Within HSE06, Rb2KNpCl8 (P2/m) is found to have a calculated band-gap energy of 2.04 eV.
ZrZn2S4 (Cm) was studied in r²SCAN+rVV10, where its calculated band-gap energy equals 1.02 eV.
ZrRh3Ba4O12 (R-3m) was studied in r2SCAN, where its calculated band-gap energy equals 0.00 eV.
SnTm2S5 (Imm2) was studied in HSE06 (remark: 4f levels left out), where its calculated band-gap energy equals 2.57 eV.
InGa3O8H4 (Pm) was studied in HSE06, where its calculated band-gap energy equals 4.61 eV.
InSbSe4 (P-1) was studied in HSEsol, where its calculated band-gap energy equals 0.00 eV.
Ce2SrS4 (I-42d) was studied in HSE06, where its calculated band-gap energy equals 3.13 eV.
C14H13BrO4 (P-1) was studied in HSE06, where its calculated band-gap energy equals 3.96 eV.
CeCaNaBr6 (P-31c) was studied in HSE06, where its calculated band-gap energy equals 4.82 eV.
HfAg2Zn (Fm-3m) was studied in HISS, where its calculated band-gap energy equals 0.00 eV.
monoclinic MgB12C2 was studied in HSE06, where its calculated band-gap energy equals 3.28 eV.
Within PBEsol+DMFT, Mn3CrRu4 (Im-3m) is found to have a calculated band-gap energy of 0.00 eV.
C10H6I6N2O2 (P-1) was studied in rVV10, where its calculated band-gap energy equals 1.50 eV.
Pt3Mg2O8 (C2/m) was studied in r2SCAN, where its calculated band-gap energy equals 1.75 eV.
Cr2MgO4 (Fd-3m) was studied in r²SCAN+U, where its calculated band-gap energy equals 3.25 eV. Experiment gives Cr2MgO4 (Fd-3m) a band gap of 3.1 eV (nanostructure).
Zr3La4O12 (P1) was studied in HSE06, where its calculated band-gap energy equals 5.47 eV.
Within TPSSh, alpha-PbO2-type GeO2 (+4.5% shear strain between [010] and [100]) is found to have a calculated band-gap energy of 3.29 eV. Experiment gives unstrained GeO2 (rutile, P42/mnm) a band gap of 4.68 eV (10 K, optical absorption).
K2B4O5(OH)4·H2O (P-1) was studied in HSE06, where its calculated band-gap energy equals 7.10 eV.
Pd5In2 (Pnma) was studied in r2SCAN, where its calculated band-gap energy equals 0.00 eV.
Cu2Li5Si2 (P-3m1) was studied in r2SCAN, where its calculated band-gap energy equals 0.00 eV.
CuRb3F5 (P4/mbm) was studied in HSE06, where its calculated band-gap energy equals 5.23 eV.
the ScLuO3 (100) surface (Pnma) (5.6 Å film) was studied in HSE06, where its calculated band-gap energy equals 4.23 eV.
ScKO2 (P63/mmc) (on the lattice of RbScO2) was studied in DD-RSH-CAM, where its calculated band-gap energy equals 6.74 eV.
Within HSE06, perovskite ZnKF3 is found to have a calculated band-gap energy of 6.36 eV.
Pt4YLaGe4 (P4mm) was studied in r2SCAN, where its calculated band-gap energy equals 0.00 eV.
In2BiSbO8 (Immm) was studied in HISS+SOC, where its calculated band-gap energy equals 2.82 eV.
the AuLaGe (11-20) surface (P-6m2) (11.0 Å film) was studied in HSE06, where its calculated band-gap energy equals 0.00 eV.
C10H6O4 (Fdd2) was studied in HSE06, where its calculated band-gap energy equals 2.89 eV.
Within HSE06, Al2PAs (R-3m) (on the lattice of Ga2PAs) is found to have a calculated band-gap energy of 0.83 eV.
AsS3 (P4132) was studied in r²SCAN+rVV10, where its calculated band-gap energy equals 2.60 eV.
Sc2S3 (Fddd) was studied in PBEsol, where its calculated band-gap energy equals 0.82 eV. Experiment gives Sc2S3 (Fddd) an optical gap of 2.53 eV (at an unstated temperature, by diffuse reflectance, on a powder).
Within HSE06, CoZn2O3 (Imm2) is found to have a calculated band-gap energy of 1.98 eV.